compound; symmetry; theory; E_form [eV per atom]; experiment
Nb6C5; P3112, trigonal; DFT-r2SCAN; -0.70; -
Hg; P63/mmc; DFT-PBE; -0.02; -
K2PdO2; Immm, orthorhombic; DFT-r2SCAN; -1.20; -
CsK2CuO2; P42/m, tetragonal; DFT-r2SCAN; -1.15; -
Li2CrHO2; Imm2, orthorhombic; DFT-r2SCAN; -1.74; -
Lu4RuIr; P4/mmm, tetragonal; DFT-r2SCAN; -0.57; -
K2TiSi4O11; I4, tetragonal; DFT-r2SCAN; -2.97; -
Gd2Cu2As3O; P4/nmm, tetragonal; r²SCAN+rVV10; -1.42; -
double perovskite Ba2YTaO6; Fm-3m, cubic; DFT-HSE06; -3.29; -
BaIr2Ga2; I4/mmm; DFT-PBE; -0.48; -
RbScSe2; R-3m; r²SCAN+rVV10; -1.87; -
Th2Mn3Fe; C2; DFT-r2SCAN; 0.05; -
PoO2; Fm-3m; DFT-r2SCAN; -1.02; formation enthalpy -60 kcal/mol (298 K)
Nd3TmO6; P3m1, trigonal; DFT-r2SCAN; -3.68; -
AuO2; P42/mnm, tetragonal; DFT-PBEsol; 0.07; -
ScZrN2; R-3m, rhombohedral; DFT-r2SCAN; -2.10; -
TiReSi; P-62m, hexagonal; DFT-PBE; -0.73; -
Co2NiPt; Imma; DFT-r2SCAN; -0.03; -
Li2Mg2HgCd5; R-3m; DFT-r2SCAN; -0.16; -
PdCl2; P42/nmc; r²SCAN+rVV10; -0.32; PdCl2 (phase not stated): formation enthalpy -184 kJ/mol (298 K)
2H-LiNbSe2; P63/mmc; r²SCAN+rVV10; -1.25; -
PbHgF6; P21/m, monoclinic; DFT-PBEsol; -1.70; -
PdNb2Te6; C2/m; r²SCAN+rVV10; -0.47; -
LaCoH3; Pm-3m; DFT-r2SCAN; -0.41; -
LiMoO2; P-1; r²SCAN+U; -1.93; -
PrPtAs; P63/mmc, hexagonal; r²SCAN+rVV10; -1.39; -
Cu3LaAl2O6; C2/m, monoclinic; DFT-PBEsol; -2.09; -
Tl3NpF8; I4/mmm, tetragonal; DFT-r2SCAN; -2.80; -
Bi2O2Se; I4/mmm, tetragonal; DFT-r2SCAN; -1.05; formation enthalpy -438 kJ/mol, or -0.907 eV per atom (at 298 K, from decomposition pressures)
Ho3ScAs4; Pm-3m, cubic; DFT-r2SCAN; -1.73; -
VWC2; P-6m2, hexagonal; DFT-r2SCAN; -0.36; -
Ca2H(BH4)3; P1; DFT-r2SCAN; -0.39; -